Computed values

* Ce₂W₉O₂₇ (space group Pmmm, #47): DFT-r2SCAN energy above competing phases 11 meV/atom, states at Fermi level 0.17 per eV per atom
* CoCr₂O₄ spinel: DFT-PBEsol largest spin moment on one atom 2.316 μB
* ScUHf₂N₄ (space group R3m, #160): DFT-r2SCAN shear modulus 160 GPa, Young's modulus 389 GPa
* GdFe(NH₂)₆ (space group P-1, #2): r²SCAN+rVV10 calculated band gap 1.39 eV
* VTcCl₆ (space group R3, #146): r²SCAN+U largest atomic moment 2.35 μB, magnetisation 0.00 T, lead of parallel spins over the best other order -52 meV per magnetic atom
* Ru4Al3Si (space group Im-3m): PET-OMAD-S (machine-learned potential) formation energy -0.69 eV per atom
* NaAlP8 (space group P-1): r²SCAN+rVV10 net magnetic moment 0.00 μB per atom
* zinc blende ZnSe, at p = 1.5 GPa: DFT-PBEsol volume 21.9 Å³ per atom [observed: ZnSe (F-43m) at ambient pressure: volume = 22.76 Å³/atom (diffraction)]